For europium, the first ionisation energy is 5.67 eV. The first ionisation energy of the ytterbium atom is 6.25 eV. Tables give the first ionisation energy of sulfur as 10.36 eV. For rhenium, the first ionisation energy is 7.83 eV.